Simulation summary

## Sn<sub>2</sub>InRh<sub>2</sub> [Pmmn]
DFT (r2SCAN) results
shortest Rh–Sn distance: 2.71 angstrom
shortest Rh–In distance: 2.73 angstrom

## GaZr<sub>3</sub>CN [P-3m1]
DFT (r2SCAN) results
density of states at the Fermi level: 0.36 per eV per atom

## a-Hf<sub>0.62</sub>La<sub>0.38</sub>O<sub>x</sub>N<sub>y</sub> (N/(N+O) = 0.47)
r2SCAN+rVV10 results
remark: a learned potential made the glass
phonon heat capacity C<sub>v</sub>(500 K) in the harmonic approximation: 0.302 J/g·K
phonon heat capacity C<sub>v</sub>(600 K) in the harmonic approximation: 0.310 J/g·K

## elpasolite ScAgCs<sub>2</sub>Br<sub>6</sub>
r2SCAN+rVV10 results
energy above the convex hull: 0.0 meV/atom
cohesion energy: 3.54 eV per atom
density: 4.59 g/cm³

## CaAs [P-62m], (10-11) surface
DFT (r2SCAN) results
specific surface energy: 0.84 J/m^2

## SnNiCoZr [F-43m], (110) face, 6.6 Å film
DFT (PBEsol) results
calculated VBM–CBM gap: 0.00 eV

## ZrEuSb<sub>2</sub> [R-3m]
r2SCAN+rVV10 results
size of the spin moment per europium atom with spin-orbit interaction included: 6.73 μB

## α-B<sub>6</sub>O, conduction electrons
HSE06+SOC results
Seebeck coefficient (1e+18 cm⁻³ doping, 900 K): -493 μV/K
Seebeck coefficient (1e+19 cm⁻³ doping, 900 K): -298 μV/K
Seebeck coefficient (1e+20 cm⁻³ doping, 900 K): -124 μV/K

## MnBa<sub>2</sub>SbO<sub>6</sub> [I4/mmm]
r2SCAN+U results
Curie temp.: 90 K
mean-field critical temperature: 116 K
Curie–Weiss temperature: 116 K
spin-wave bandwidth: 30 meV
spin-wave stiffness coefficient: 78 meV Å²
exchange stiffness coefficient: 0.93 pJ/m

## Y<sub>11</sub>La<sub>5</sub>O<sub>24</sub> [P1]
DFT (r2SCAN) results
Pugh ratio (K/G): 2.47
longitudinal elastic wave velocity (v<sub>l</sub>): 6.27 km/s
shear sound velocity: 3.22 km/s
mean sound velocity v<sub>m</sub>: 3.60 km/s
T<sub>D</sub>: 426 K
κ<sub>ph</sub>,min: 1.1 W/m-K

## PdNb<sub>2</sub>Te<sub>4</sub> [C2/m]
DFT (r2SCAN) results
bulk modulus: 73 GPa

## Ti4Zn3Ga [Pmmm]
DFT (r2SCAN) results
shortest Ti–Zn distance: 2.77 angstrom
shortest Ti–Ga distance: 2.79 angstrom

## Nb<sub>3</sub>As [P4<sub>2</sub>/n]
DFT (r2SCAN) results
cell volume per atom: 17.4 Å^3/atom
experimental value: volume = 17.22 Å³/atom (diffraction)

## 1L-InSe in contact with TiN (100)
r2SCAN+rVV10 results
energy per unit area to separate the interface into unrelaxed slabs: 0.553 J/m^2
interfacial spacing: 3.03 angstrom
work function Φ of the contact: 2.86 eV
vacuum level shift on adding the 2D layer: 1.17 eV

## Mg<sub>5</sub>S<sub>3</sub>Se<sub>2</sub> [Immm]
DFT (PBEsol) results
density: 3.369 g/cm³
avg. NN distance r<sub>NN</sub>: 2.609 angstrom
a-axis lattice constant: 3.735 angstrom
cell length b: 5.297 angstrom
c lattice constant: 18.72 angstrom
average Mg-site bond length (6 nearest neighbors): 2.646 angstrom

## AlGaScN<sub>3</sub> [P3m1]
OFR2 results
electron effective mass: 0.49 m0